Calculated properties

Co3Sc3Ge2Si (space group P-62m) by DFT-r2SCAN → density 5.86 g/cm³, energy above competing phases 6 meV/atom, cohesive energy 5.00 eV/atom, states at Fermi level 0.27 per eV per atom
SnZr3 (space group P6_3/mmc) by DFT-r2SCAN → density 7.30 g/cm³, energy above competing phases 37 meV/atom, cohesive energy 5.47 eV/atom, states at Fermi level 0.80 per eV per atom
Ni4ScLaB4 (space group C2) by DFT-PBE → net magnetic moment 0.0 μB/atom
calcite (CaCO3) by PET-OMAD-S (machine-learned potential) → volume 12 Å³/atom; vs observed: volume = 12.27 Å³/atom (diffraction)
Ba(OH)2·H2O (space group Cm) by r²SCAN+rVV10 → formation energy -1.6 eV/atom; vs observed: Ba(OH)2(H2O) (phase not stated): formation enthalpy = -1.621 eV/atom (298 K)
cubic BaF2 (space group Fm-3m) by DFT (LDA) → volume 18 Å³/atom; vs observed: volume = 19.86 Å³/atom (diffraction)
WCdBa2O6 (space group Fm-3m), with the lattice vectors of Ba2MgWO6 by PBE0@PBE → theoretical band gap 5.3 eV
Rh2CaP2 (space group I4/mmm) by DFT-r2SCAN → volume 16 Å³/atom
AlNi2NaO6 (space group P2/c) by r²SCAN+rVV10 → net magnetic moment 0.0 μB/atom
antiperovskite AuRb3O by DFT-PBE → formation energy -0.7 eV/atom
SnAuRbTe3 (space group P4cc) by r²SCAN+rVV10 → density 6.09 g/cm³, energy above competing phases -4 meV/atom, cohesive energy 3.10 eV/atom
Os3RuSi4 (space group Im-3m) by DFT (LDA) → volume 12 Å³/atom
ordered Hf0.5Ti0.5O2 (space group P2/c), (0 0 1)-oriented surface, 5.1 Å thick layer by DFT-r2SCAN → surface electron affinity 3.0 eV
CrLiCl4 (space group P2/c) by DFT-PBE → density 2.53 g/cm³, energy above competing phases 64 meV/atom, cohesive energy 3.26 eV/atom
Na4H3I (space group Pm-3m) by DFT-PBEsol → mean electronic relative permittivity 3.346, long-wavelength refractive index (mean over directions) 1.829, birefringence (extraordinary less ordinary index) 0.000
NbGeSb (space group P4/nmm) by DFT-PBEsol → resistivity at 300 K of a square wire 8 nm wide 81.8 μΩ cm